Computed values

| formula | symmetry | case | theory | cell volume per atom [Å³/atom] | measured |
|---|---|---|---|---|---|
| rock-salt CaS | - | -1% uniaxial strain along [001] | MACE-MPA-0+D3(BJ) (machine-learned potential) | 22.3 | unstrained CaS (Fm-3m): volume = 23.03 Å³/atom (diffraction) |
| rhombohedral K3Ag3Sb2 | R-3m | - | r²SCAN+rVV10 | 30.1 | - |
| orthorhombic CoB2 | Pnma | no spin | r2SCAN meta-GGA | 8.1 | - |
| tetragonal Fe2CoAl | P4/mmm | - | DFT (PBEsol) | 11.3 | - |